First-principles data

Ag₂HgF₄ (silver mercury fluoride) [No. 55] was studied in a learned potential, harmonic, at constant volume, on a structure that the potential relaxed and DFT didn't, where its harmonic heat capacity at 298 K by a learned potential equals 163.1 J/(mol K).
Within r²SCAN, harmonic, the Ti-Ir-Cu-Sn compound Ti₂IrCuSn₂ [No. 122] (element: Sn) is found to have a ratio of the lowest phonon gap's upper edge to its lower (1 if there is no gap) by r2SCAN of 1.04, a zero-point energy by r2SCAN of 32.9 meV per atom, a vibrational entropy at 298 K by r2SCAN of 189.6 J/(mol K), a mean frequency of Sn's vibrations by r2SCAN of 148 cm⁻¹, a mean force constant of Sn by r2SCAN of 171 N/m and a root-mean-square displacement of Sn along one axis at 0 K by r2SCAN of 0.0334 Å.
rock-salt ZrN [Fm-3m] was studied in DFT-PBEsol, where its mean linear thermal expansion coefficient at 300 K equals 6.216 10⁻⁶/K, its mean Grüneisen parameter at 300 K equals 1.803, its heat capacity at constant pressure at 300 K equals 40.12 J/(mol K) and its entropy at 298.15 K equals 37.96 J/(mol K). In the lab, ZrN (Fm-3m) shows a linear thermal expansion coefficient of 7.24 10⁻⁶/K (fcc), a heat capacity of 40.4 J/(mol K) (298 K) and a standard entropy of 9.29 cal/(mol K) (S(298.15 K) - S(0 K)).
Ca4Te3Se [Pm-3m] was studied in PET-OMAD-S (machine-learned potential), where its mean linear thermal expansion coefficient at 300 K equals 21.97 10⁻⁶/K, its mean Grüneisen parameter at 300 K equals 1.905, its heat capacity at constant pressure at 300 K equals 199.60 J/(mol K) and its entropy at 298.15 K equals 317.68 J/(mol K).
Within DFT-PBEsol, TaVN₂ (tantalum vanadium nitride) [No. 187] is found to have a lowest optical phonon at the zone centre (negative if imaginary) of 229.1 cm⁻¹, a mean linear thermal expansion coefficient at 300 K of 4.525 10⁻⁶/K, a thermal expansion coefficient across the c axis at 300 K of 4.899 10⁻⁶/K, a thermal expansion coefficient along the c axis at 300 K of 3.777 10⁻⁶/K, a mean Grüneisen parameter at 300 K of 1.542 and a heat capacity at constant pressure at 300 K of 71.52 J/(mol K).
Within r²SCAN, harmonic, Co₂NiBe₂B (cobalt nickel beryllium boride) [No. 63] (element: Ni) is found to have a zero-point energy by r2SCAN of 68.2 meV per atom, a vibrational entropy at 298 K by r2SCAN of 99.6 J/(mol K), a mean frequency of Ni's vibrations by r2SCAN of 236 cm⁻¹, a mean force constant of Ni by r2SCAN of 222 N/m, a root-mean-square displacement of Ni along one axis at 0 K by r2SCAN of 0.0372 Å and a root-mean-square displacement of Ni along one axis at 298 K by r2SCAN of 0.059 Å.
Within a learned potential, harmonic, on a structure that the potential relaxed and DFT didn't, tribasic sodium phosphate (Na3PO4) [No. 37] is found to have a ratio of the lowest phonon gap's upper edge to its lower (1 if there is no gap) by a learned potential of 1.28, a zero-point energy by a learned potential of 74.2 meV per atom and a vibrational entropy at 298 K by a learned potential of 165.6 J/(mol K). When Na3PO4 (tetragonal, P-421c) is measured, the standard entropy is 173.8 J/(mol K) (298 K).
BaNbO2N [P4/nmm] was studied in a learned potential, harmonic, on a structure that the potential relaxed and DFT didn't, where its ratio of the lowest phonon gap's upper edge to its lower (1 if there is no gap) by a learned potential equals 1.03, its zero-point energy by a learned potential equals 60.0 meV per atom and its vibrational entropy at 298 K by a learned potential equals 113.0 J/(mol K).
Within a learned potential, quasi-harmonic to first order, at constant pressure, on a structure that the potential relaxed and DFT didn't, MgNi₂RuB₂ (magnesium nickel ruthenium boride) [No. 180] is found to have a heat capacity at constant pressure at 300 K by a learned potential of 126.0 J/(mol K).
niobium phosphide (NbP) [No. 109] (at p = 6 GPa) was studied in DFT-PBEsol, where its lowest optical phonon at the zone centre (negative if imaginary) equals 193.8 cm⁻¹, its mean linear thermal expansion coefficient at 300 K equals 4.522 10⁻⁶/K, its mean Grüneisen parameter at 300 K equals 1.331, its heat capacity at constant pressure at 300 K equals 42.14 J/(mol K) and its entropy at 298.15 K equals 40.12 J/(mol K).
Within DFT-PBEsol, antiperovskite AlCSc₃ is found to have a lowest optical phonon at the zone centre (negative if imaginary) of 186.2 cm⁻¹, a mean linear thermal expansion coefficient at 300 K of 7.329 10⁻⁶/K, a mean Grüneisen parameter at 300 K of 1.169, a heat capacity at constant pressure at 300 K of 108.55 J/(mol K) and an entropy at 298.15 K of 116.65 J/(mol K).
Within PBEsol, quasi-harmonic to first order, at constant pressure, with the electrons' part, if any, B₂BaC₆ [No. 42] is found to have a heat capacity at constant pressure at 300 K by PBEsol of 103.5 J/(mol K).
half-Heusler GePdTi was studied in DFT-PBEsol, where its lowest optical phonon at the zone centre (negative if imaginary) equals 207.3 cm⁻¹, its mean electronic relative permittivity equals 21.58, its mean linear thermal expansion coefficient at 300 K equals 7.852 10⁻⁶/K, its mean Grüneisen parameter at 300 K equals 1.563, its heat capacity at constant pressure at 300 K equals 70.05 J/(mol K) and its entropy at 298.15 K equals 88.65 J/(mol K).
Within DFT-PBEsol, HgPb3F8 [Pm-3m] is found to have a mean linear thermal expansion coefficient at 300 K of 25.61 10⁻⁶/K, a mean Grüneisen parameter at 300 K of 2.667, a heat capacity at constant pressure at 300 K of 299.2 J/(mol K) and an entropy at 298.15 K of 433.1 J/(mol K).
Within PET-OMat corrected by r²SCAN, by thermodynamic integration, CoSn-type InNi is found to have a melting point of 1248 K, a heat of fusion by a potential corrected by DFT of 45.6 kJ/mol and a change of volume on melting by a potential corrected by DFT of 2.7 %.
Within PBEsol, harmonic, the Nb-Rh compound NbRh [No. 123] is found to have a ratio of the lowest phonon gap's upper edge to its lower (1 if there is no gap) by PBEsol of 1, a zero-point energy by PBEsol of 28.7 meV per atom and a vibrational entropy at 298 K by PBEsol of 69.8 J/(mol K).
xenotime yttrium orthophosphate (YPO4) was studied in DFT-PBEsol, where its lowest optical phonon at the zone centre (negative if imaginary) equals 112.2 cm⁻¹, its mean linear thermal expansion coefficient at 300 K equals 4.626 10⁻⁶/K, its thermal expansion coefficient across the c axis at 300 K equals 4.333 10⁻⁶/K, its thermal expansion coefficient along the c axis at 300 K equals 5.211 10⁻⁶/K, its mean Grüneisen parameter at 300 K equals 0.846 and its heat capacity at constant pressure at 300 K equals 100.62 J/(mol K). Measurements on it find a linear thermal expansion coefficient of 6.2 10⁻⁶/K (zircon, 293 to 1273 K, dilatometer), a linear thermal expansion coefficient of 5.7 10⁻⁶/K (zircon, 298 to 1273 K, dilatometer), a linear thermal expansion coefficient of 5.9 10⁻⁶/K (zircon, along c, 293 to 793 K, high-temperature XRD) and a heat capacity of 103.81 J/(mol K) (298 K).
Within PBEsol, quasi-harmonic to first order, at constant pressure, the Na-Tm-Tl compound NaTmTl₂ [No. 225] is found to have a heat capacity at constant pressure at 300 K by PBEsol of 101.2 J/(mol K).
AsBaHHg [No. 156] was studied in r²SCAN, harmonic, at constant volume, where its harmonic heat capacity at 298 K by r2SCAN equals 81.2 J/(mol K).
antiperovskite BInSc₃ was studied in DFT-PBEsol, where its lowest optical phonon at the zone centre (negative if imaginary) equals 116.7 cm⁻¹, its mean linear thermal expansion coefficient at 300 K equals 9.055 10⁻⁶/K, its mean Grüneisen parameter at 300 K equals 1.183, its heat capacity at constant pressure at 300 K equals 114.85 J/(mol K) and its entropy at 298.15 K equals 153.35 J/(mol K).
Within DFT-PBEsol, rock-salt ScSb [Fm-3m] (at 1.5 GPa) is found to have a mean linear thermal expansion coefficient at 300 K of 10.02 10⁻⁶/K, a mean Grüneisen parameter at 300 K of 1.426, a heat capacity at constant pressure at 300 K of 48.12 J/(mol K) and an entropy at 298.15 K of 69.90 J/(mol K).
Within PBEsol+DMFT at 600 K, YTi₆Cl₁₆ (yttrium titanium chloride) [No. 164] (double counting: following, kelvin: 600) is found to have a magnetic ions' share of the states at the poorer edge of the gap by DMFT, taken as 0 if there is no gap or a wide band sets it of 0.0 % and an electronic heat capacity coefficient by DMFT of 108 mJ/(mol K²).
O2-LCO (LiCoO2) [No. 186] was studied in r²SCAN+U, harmonic, where its ratio of the lowest phonon gap's upper edge to its lower (1 if there is no gap) by r2SCAN+U equals 1, its zero-point energy by r2SCAN+U equals 81.1 meV per atom and its vibrational entropy at 298 K by r2SCAN+U equals 50.4 J/(mol K). Experimentally, LiCoO2 (R-3m) has a standard entropy of 52.44 J/(mol K) (298.15 K, adiabatic calorimetry).
Ga2PN [P-4m2] was studied in DFT-PBEsol, where its entropy at 298.15 K equals 90.00 J/(mol K).
Within PBEsol+DMFT at 600 K with U = 9 eV and J = 0.96 eV, paramagnetic, CaVO3 [Imma] (u: 9.0, j: 0.96, double counting: following, kelvin: 600) is found to have a paramagnet's gap by DMFT of 0.0 eV, a mass enhancement by DMFT of 2.0, an electronic heat capacity coefficient γ by DMFT, per formula unit of 10.5 mJ/(mol K²), a paramagnet's largest lasting local moment along one axis by DMFT of 0.6 μB and a largest instantaneous local moment along one axis by DMFT of 1.64 μB. In the lab, CaVO3 (Pnma) shows a Sommerfeld coefficient of 9.25 mJ/(mol K²) (below 20 K, by heat-pulse calorimetry, on a polycrystal).
Ca₂Ni₃F₁₂ (calcium nickel fluoride) [No. 148] was studied in a learned potential, harmonic, at constant volume, on a structure that the potential relaxed and DFT didn't, where its harmonic heat capacity at 298 K by a learned potential equals 347 J/(mol K).
YZn₄Al₄P₈ (yttrium zinc aluminum phosphide) [No. 164] was studied in a learned potential, quasi-harmonic to first order, at constant pressure, on a structure that the potential relaxed and DFT didn't, where its heat capacity at constant pressure at 300 K by a learned potential equals 371 J/(mol K).
B1 hafnium mononitride (HfN) was studied in DFT-PBE, where its mean linear thermal expansion coefficient at 300 K equals 6.785 10⁻⁶/K, its mean Grüneisen parameter at 300 K equals 1.923, its heat capacity at constant pressure at 300 K equals 40.90 J/(mol K) and its entropy at 298.15 K equals 46.14 J/(mol K). Experiment gives HfN (Fm-3m) a linear thermal expansion coefficient of 6.9 10⁻⁶/K (cubic B1, 273 to 1273 K), a heat capacity of 40.4 J/(mol K) and a standard entropy of 45.66 J/(mol K) (298 K).
Within PET-MAD, harmonic (on a structure that the potential relaxed and DFT didn't), ordered NbI₃.₅Cl₀.₅ [No. 9] is found to have a ratio of the lowest phonon gap's upper edge to its lower (1 if there is no gap) by a learned potential of 1.07, a zero-point energy by a learned potential of 20.3 meV per atom, a vibrational entropy at 298 K by a learned potential of 235.0 J/(mol K) and a harmonic heat capacity at 298 K by a learned potential of 121.0 J/(mol K).
Within PBEsol+DMFT at 600 K, BrSTi [No. 156] (double counting: following, kelvin: 600) is found to have a magnetic ions' share of the states at the poorer edge of the gap by DMFT, taken as 0 if there is no gap or a wide band sets it of 0.0 % and an electronic heat capacity coefficient by DMFT of 27.3 mJ/(mol K²).
Within DFT-PBEsol, NbW2 [I4/mmm] is found to have an entropy at 298.15 K of 93.30 J/(mol K).
Within DFT-PBEsol, Be4TeSe3 [P-43m] is found to have a mean linear thermal expansion coefficient at 300 K of 7.179 10⁻⁶/K, a mean Grüneisen parameter at 300 K of 0.867, a heat capacity at constant pressure at 300 K of 160.80 J/(mol K) and an entropy at 298.15 K of 183.76 J/(mol K).